Calculated properties

orthorhombic GaAg3Ba2 (space group Imm2); r²SCAN; volume 29.7 Å³ per atom
monoclinic Li3InP2O8 (space group C2/m); r²SCAN; volume 10.1 Å³ per atom
V2CSn MAX phase (space group P63/mmc); SevenNet-0 (machine-learned potential); volume 13.4 Å³ per atom
monoclinic ordered Cd0.5Hg0.5SbAs (space group Pm); PBEsol; volume 24.7 Å³ per atom
cubic ZnIrZr2 (space group Fm-3m); PBEsol; volume 17.7 Å³ per atom
rock-salt HfN, under uniaxial strain of -2.4% in the [111] direction; PBEsol+SOC; volume 11.3 Å³ per atom [experiment: unstrained HfN (Fm-3m): volume 11.53 Å³/atom (diffraction)]
hexagonal MnZrSi (space group P-62m); r²SCAN; volume 16.3 Å³ per atom
monoclinic PbSnCs2Sb2 (space group Pm); LDA; volume 38.9 Å³ per atom
Y4P2Se (space group R-3m); r²SCAN+rVV10; volume 25.2 Å³ per atom
monoclinic TiSbS4 (space group P2/m); r²SCAN+rVV10; volume 21.7 Å³ per atom
hexagonal SnCoNb (space group P-62m); PBEsol; volume 15.9 Å³ per atom [experiment: SnCoNb (F-43m): volume 17.57 Å³/atom (diffraction)]
orthorhombic CuLi3O2 (space group Ibam); r²SCAN; volume 9.1 Å³ per atom